Calculated properties

As measured, MoSeS (P3m1) has an optical gap of 1.78 eV (film, 1 layer, 0 K, photoluminescence of the neutral exciton). We ran HSE06+D3 on MoSeS (#186) and found that its computed least direct gap is 2.15 eV, its computed band gap with spin-orbit coupling is 1.09 eV, its density is 6.49 g/cm³ and its energy above competing phases is 5 meV/atom.